How well do first-principles methods describe ZB InAs?

Bulk modulus. Calculations give 57.5 GPa with SCAN, 59.7 GPa with PBE0, 50.42 GPa with PBE+D3, 57.5 GPa with HSE06, 52.1 GPa with LAK, 55.2 GPa with revPBE+D3, 39.5 GPa with BLYP, 52.2 GPa with optB86b-vdW, 48.8 GPa with B3LYP, 60 GPa with LDA, 50.8 GPa with rev-vdW-DF2, 48.41 GPa with PBE, 44.8 GPa with revPBE and 57 GPa with r²SCAN. Measurements give 57.9 GPa (from measured elastic constants) and 61 GPa.

Entropy at 300 K. Calculations give 78.3 J/(K mol InAs) with PBEsol, 78.44 J/(K mol InAs) with PET-OMAD-S (machine-learned potential) and 79.92 J/(K mol InAs) with PBE. Experiment gives 75.7 J/(mol K) (standard entropy, single crystal, 298 K) and 75.5 J/(mol K) (standard entropy, 298.15 K, adiabatic calorimetry).

Lattice constant a. Calculations give 6.095 Å with MS2, 6.134 Å with vdW-DF3-opt2, 6.088 Å with PBEsol, 6.13 Å with optB86b-vdW, 6.111 Å with PBE+D3, 6.088 Å with r2SCAN+D4, 6.109 Å with HSE06, 6.109 Å with r²SCAN, 6.188 Å with PBE, 6.027 Å with LDA, 6.101 Å with PBE0, 6.048 Å with HSEsol, 6.098 Å with SCAN and 6.08 Å with r2SCAN+D3. In the lab it is 6.054 Å, 6.058 Å (cubic) and 6.058 Å (298 K).

Thermal expansion at 300 K. Calculations give 6.099 10⁻⁶/K with PET-OMAD-S (machine-learned potential), 6.487 10⁻⁶/K with PBE, 5.011 10⁻⁶/K with PBEsol and 4.9 10⁻⁶/K with r2SCAN+rVV10. In the lab it is 5.3 10⁻⁶/K (zincblende).

Density. Calculations give 5.53 g/cm³ with r²SCAN, 5.7 g/cm³ with HSEsol, 5.755 g/cm³ with LDA, 5.577 g/cm³ with PBEsol, 5.43 g/cm³ with rev-vdW-DF2, 5.6 g/cm³ with r2SCAN+rVV10, 5.58 g/cm³ with r2SCANh, 5.317 g/cm³ with PBE, 5.76 g/cm³ with HSE06+D3 and 5.53 g/cm³ with HSE06. In the lab it is 5.67 g/cm³, 5.667 g/cm³ (cubic, 300 K), 5.66 g/cm³ (300 K) and 5.7 g/cm³.

Grüneisen parameter at 300 K. Calculations give 0.597 with PBEsol, 0.704 with PET-OMAD-S (machine-learned potential), 0.706 with PBE and 0.63 with r2SCAN+rVV10. Measurements give 0.54 (298 K) and 0.57 (high-temperature value, thermal expansion).